Values from experiment

NdTe (Fm-3m, 8 atoms per cell, diffraction) | lab-measured | volume of the conventional unit cell 250 Å³, or 31.26 Å³ per atom